First-principles data

zinc-blende GaSb (F-43m), +3% biaxial strain in the (110) plane; PET-OMat-S+D3(BJ) (machine-learned potential); mean κ_lat (T = 300 K): 20.55 W/mK; lattice thermal conductivity (κ_xx + κ_yy + κ_zz)/3 at room temperature with one isotope per element: 20.97 W/mK [expt.: unstrained GaSb (zincblende, F-43m): thermal conductivity 0.32 W/(cm K), or 32 W/(m K) (single crystal, 300 K)]
Se (selenium) (P3121); PET-OMat-S+D3(BJ) (machine-learned potential); mean κ_lat (T = 300 K): 2.772 W/mK; κ_L perpendicular to c at room temperature: 1.693 W/mK; c-axis κ_lat at room temperature: 4.929 W/mK; lattice thermal conductivity (κ_xx + κ_yy + κ_zz)/3 at room temperature with one isotope per element: 2.824 W/mK [expt.: thermal conductivity 2 W/(m K) (298 K), thermal conductivity 1.31 W/(m K) (gray (trigonal), in the basal plane, 298 K), thermal conductivity 4.52 W/(m K) (along c, 300 K, recommended value from a compilation of measurements)]